Computed values

r2SCAN+rVV10 gives MnAsTe4 in No. 10 a B0 of 32 GPa.

PBEsol+U+D4 gives CaCu2SiS4 in No. 121 a B0 of 64 GPa.

r2SCAN gives Tm2MgTiO6 in No. 14 a B0 of 185 GPa.

r2SCAN predicts that Ba9Sc2Si6O24 in No. 148 has a B0 of 90 GPa.

PET-MAD-S 1.6 (machine-learned potential) predicts that AlB3P2Sb2 in No. 35 has a B0 of 102 GPa.

PBEsol gives YHf2B6 in No. 191 a B0 of 232 GPa.

r2SCAN+rVV10 gives graphite (C) in P63/mmc a B0 of 165 GPa. Measurements on it find a bulk modulus of 33.8 GPa (graphite, high-pressure compression).

r2SCAN gives EuBe13 in No. 226 a B0 of 103 GPa.

r2SCAN gives MgTeO4 in No. 14 a B0 of 148 GPa.

r2SCAN predicts that ZrBe3 in No. 166 has a B0 of 119 GPa.

r2SCAN gives KNi2Si2 in No. 139 a B0 of 33 GPa.

r2SCAN predicts that LaMg3Ge2 in No. 12 has a B0 of 58 GPa.